With r2SCAN, we obtain for Li2PaF6 (P-31m) a formation energy per atom of -3.7 eV/atom.

With r²SCAN with spin–orbit coupling, we obtain for BaAl4Sb2O12 (I4/m) an energy separation of the spin-split valence bands of 0.00 meV, a spin-splitting parameter α of the valence band of 0.00 eV Å, a conduction-band spin splitting Δc of 0.00 meV and a linear spin-splitting coefficient of the conduction band of 0.00 eV Å.

With r²SCAN+rVV10, we obtain for C11H7O3Re (P-1) an average Bader charge of Re of 1.28 e, an average Bader charge of H of 0.10 e, an average Bader charge of C of 0.15 e and an average Bader charge of O of -1.22 e.

With HSE06, we obtain for BaTiSe3 (C2221) a calculated band gap of 0.0 eV. In experiments on BaTiSe3 (P31c), the band gap is 0.2 eV (lowest absorption edge in polarised infrared transmission).

Calculations on Ta3FeRu2 (Cmmm) with r2SCAN yield a net magnetization of 0.0 μB/atom.

Calculations on Na3Ca3InP4 (P63mc) with r2SCAN yield a volume of 24 Å³/atom. In experiments on it, the volume is 24.64 Å³/atom (200 K, diffraction).

With PBEsol, we obtain for CoPtPdCu (P4mm) (UUD spin structure) a ⟨dNN⟩ of 2.597 angstrom.

Calculations on HfTiSe4 (P2/m) with rVV10 yield a lowest optical-branch frequency at the BZ center (negative for an imaginary mode) of -82.88 cm^-1.